Computed values

Formula & Space group & Case & Theory & Remark & Result & measured \\
\hline
Co4 O8 Te1 & P-1 & - & r²SCAN+U & - & magnetic moment 0.08 μB per atom & - \\
I4/mcm Ba3SiO5(112) on Fm-3m GeTe(110) & - & - & r²SCAN+rVV10 & - & work of separation 0.38 J/m²; shortest distance across 3.09 Å; interface dipole -1.67 eV & - \\
film of InP(100) [F-43m] on Rb$_{2}$P$_{3}$(111) [Fmmm] & - & - & r²SCAN+rVV10 with HSE06 band edges & - & valence offset (film less substrate) -0.32 eV; conduction offset (film less substrate) -0.29 eV & - \\
Ruddlesden–Popper Li$_{2}$SrNb$_{2}$O$_{7}$ & I4/mmm & - & r²SCAN shifted to the HSE06 gap & - & onset of direct absorption at 1 per μm 4.17 eV; calculated onset above band gap 1.20 eV; onset of direct absorption at 10 per μm 4.29 eV; direct absorption at 589 nm 0.00 per μm; efficiency of an ideal solar cell 0.5 μm thick by direct absorption 0.2 % & - \\
monolayer PbFI stacked on monolayer In2Se3-oct & - & - & r²SCAN+rVV10 & - & binding energy 10.87 meV/Å²; spacing 3.625 Å & - \\
YPd5Al2 & I4/mmm & (001) surface, ending in 2 Pd over Al and, on the other side, ending in YPd over 2 Pd & r²SCAN & - & mean surface energy 1.62 J/m²; mean tensile surface stress averaged over directions 1.4 N/m & - \\
Cl3 Cs1 In1 & I4/m & - & vdW-DF2 & - & lattice constant a 17.445 Å; lattice constant c 11.359 Å & - \\
Bi1 Ca2 F1 & P2$_{1}$/c & - & r²SCAN+rVV10 & - & vibrational free energy (50 K) 31 meV/atom; vibrational free energy (100 K) 26 meV/atom; vibrational free energy (200 K) 5 meV/atom; vibrational free energy (298 K) -27 meV/atom; vibrational free energy (600 K) -167 meV/atom; vibrational free energy (1000 K) -412 meV/atom & - \\
Pd1 S8 Ti4 & R-3m & - & r²SCAN & - & calculated band gap 0.00 eV & - \\
Ag1 As1 Mg1 O4 & I-4 & - & r²SCAN & - & vibrational free energy (50 K) 68 meV/atom; vibrational free energy (100 K) 64 meV/atom; vibrational free energy (200 K) 51 meV/atom; vibrational free energy (298 K) 30 meV/atom; vibrational free energy (600 K) -69 meV/atom; vibrational free energy (1000 K) -255 meV/atom & - \\
a-GeTe$_{4}$ & - & - & r²SCAN+rVV10 & a learned potential made the glass & density 5.435 g/cm³; Young's modulus 19.058 GPa; mean coordination 2.527; mean bond length 2.721 Å; formation energy 0.079 eV/atom & - \\
indium(I) sulfide & C2/m & - & GGA-PBEsol & - & volume 24.9 Å³ per atom & - \\
Cl8 Na6 Sr1 & Fm-3m & - & r²SCAN+rVV10 & - & field gradient Vzz (Na) -0.115 ×10²¹ V/m²; field gradient's asymmetry (Na) 0.90; quadrupole coupling size (Na) 0.290 MHz; highest NQR line (Na) 0.164 MHz; field gradient Vzz (Sr) 0.00 ×10²¹ V/m² & - \\
strontium yttrium tantalate & P2$_{1}$/c & - & r²SCAN+rVV10, corrected for spin-orbit coupling & - & formation energy -3.53 eV per atom & - \\
Co2 Cr1 Mg1 P2 (11-2) & P2$_{1}$/m & - & r²SCAN & - & work function 4.25 eV & - \\
Cl1 Mo1 S1 & F-43m & - & r²SCAN & - & electron effective mass 0.90 electron masses & - \\
As2 Na1 Rb2 Zn1 & Ibam & - & r²SCAN+rVV10 & - & magnetic moment 0.14 μB per atom & - \\
Cd2 Hg1 S2 Te1 & I-4m2 & - & LDA & - & lowest optical phonon at the zone centre (negative if imaginary) 34.66 cm⁻¹ & - \\
Bi1 S3 Sc1 & P2$_{1}$/m & point defect Pb$_{Bi}$ & r²SCAN+rVV10 with HSE06 band edges & further charges may be stable & unpaired electrons (charge 0) 1; unpaired electrons (charge -1) 0.00 & - \\
Zr2Rh3Cu4 & C2/m & - & r²SCAN & - & colour CIELAB (L*) 78; colour CIELAB (a*) -2; colour CIELAB (b*) -3; colour CIELAB (C*) 4 & - \\
GaAs(110) with a Sn overlayer & - & - & r²SCAN & - & interface energy 0.55 J/m² & - \\
Si3 Sn1 & C2/m & - & MACE-MPA-0 (machine-learned potential) & - & formation energy 0.11 eV per atom & - \\
Fe1 Pt1 Rh1 Zn1 & F-43m & - & r²SCAN + spin-orbit coupling & - & orbital moments (spins along a, Fe) 0.042 μB; orbital moments (spins along a, Rh) 0.017 μB; orbital moments (spins along a, Pt) 0.073 μB & - \\
Mg1 Nb1 Pt2 & P4/mmm & - & r²SCAN & - & elastic constant (C11) 342 GPa; elastic constant (C12) 74.1 GPa; elastic constant (C13) 128 GPa; elastic constant (C33) 248 GPa; elastic constant (C44) 119 GPa; elastic constant (C66) 68.8 GPa & - \\
SnO(SO4) & C2/c & - & r²SCAN & - & elastic constant (C44) 17.3 GPa; elastic constant (C55) 74.0 GPa; elastic constant (C66) 24.2 GPa; elastic constant (C15) 16.1 GPa; elastic constant (C25) 22.4 GPa; elastic constant (C35) -30.6 GPa & - \\
ReMoS2SeTe & P3m1 & 1 + 1 superlattice & r²SCAN+D3(BJ) & - & density 7.736 g/cm³; mean distance to the nearest neighbour 2.472 Å; lattice constant a 3.243 Å; lattice constant c 13.03 Å; mean distance from Mo to its 6 nearest neighbours 2.467 Å; mean distance from Re to its 6 nearest neighbours 2.565 Å & - \\
K2NiF4-type Rb2ZnF4 & I4/mmm & - & PET-MAD-S 1.6 (machine-learned potential) & - & lowest optical phonon at the zone centre (negative if imaginary) 80.09 cm⁻¹ & - \\
a-Ta$_{2}$Zr$_{2}$O$_{9}$ deposited on Ge & - & - & r²SCAN & a learned potential made the glass; this method failed its lab check & insulator density 6.254 g/cm³; insulator's optical permittivity 4.120 & - \\
As2 Ba1 O8 V1 & C2/m & pressure: 15 GPa & r²SCAN-L & - & largest spin moment on one atom 0.950 μB & - \\
Te4 Ti1 Zr1 & P2/m & - & LDA & - & density of states within about 0.4 eV of the Fermi level 0.466 states/eV per atom & - \\
bismuth tellurochloride & P6$_{3}$mc & - & SCAN & - & calculated least direct gap 1.43 eV & band gap = 0.7 eV (polar hexagonal layered, optical spectroscopy) \\
Al1 Au4 Ba2 Sn3 & P-4m2 & - & r²SCAN & - & nearest neighbours (Au–Al) 2.73 Å; nearest neighbours (Au–Sn) 2.73 Å; nearest neighbours (Ba–Sn) 3.61 Å & - \\